Simulation summary

rutile zinc fluoride, at p = 9 GPa
functional: GGA-PBEsol
frequency of the lowest Γ-point optical mode (negative values denote imaginary frequencies): -71.85 cm-1

MgCdCl4 (C2/m)
functional: PBE+D3(BJ)
frequency of the lowest Γ-point optical mode (negative values denote imaginary frequencies): 69.43 cm-1
average high-frequency dielectric constant: 3.185
directionally averaged long-wavelength refractive index: 1.785

KScO2 (R-3m)
functional: GGA-PBEsol
frequency of the lowest Γ-point optical mode (negative values denote imaginary frequencies): 127.0 cm-1
directionally averaged lattice thermal conductivity κ_L at 300 K: 9.160 W/m-K
κ_lat ⊥ c at 300 K: 10.55 W/m-K
lattice thermal conductivity κ_L along c at 300 K: 6.382 W/m-K
average lattice thermal conductivity of the isotopically pure crystal at 300 K: 9.229 W/m-K

alpha-quartz SiO2 (P3121), +1% biaxial strain in the (0001) plane
functional: GGA-PBEsol
frequency of the lowest Γ-point optical mode (negative values denote imaginary frequencies): 115.3 cm-1
directionally averaged lattice thermal conductivity κ_L at 300 K: 4.189 W/m-K
κ_lat ⊥ c at 300 K: 3.465 W/m-K
lattice thermal conductivity κ_L along c at 300 K: 5.639 W/m-K
average lattice thermal conductivity of the isotopically pure crystal at 300 K: 4.198 W/m-K
expt.: unstrained SiO2 (P3121): thermal conductivity = 6.2 W/(m K) (in the basal plane, 295 K, beam-offset frequency-domain thermoreflectance); unstrained SiO2 (quartz, P3121): thermal conductivity = 8.8 W/(m K) (soil mineral component), thermal conductivity = 12.6 W/(m K) (single crystal, along c, 298 K)

zincblende gallium arsenide, uniaxial strain ∥ [110]: +1.5%
functional: GFN1-xTB (tight binding)
frequency of the lowest Γ-point optical mode (negative values denote imaginary frequencies): 206.4 cm-1

delta′-dititanium nitride
functional: GGA-PBEsol
frequency of the lowest Γ-point optical mode (negative values denote imaginary frequencies): 220.8 cm-1
ab-plane electron-phonon resistivity at 300 K: 28.97 μΩ cm
c-axis electron-phonon resistivity at 300 K: 38.05 μΩ cm
total EPC strength λ: 0.266
electron MFP at 300 K: 6.545 nm

ZrPtGe (F-43m)
functional: GGA-PBE
frequency of the lowest Γ-point optical mode (negative values denote imaginary frequencies): 171.1 cm-1

ZrTaGe2 (R-3m)
functional: PET-OMAD-S (machine-learned potential)
frequency of the lowest Γ-point optical mode (negative values denote imaginary frequencies): 120.2 cm-1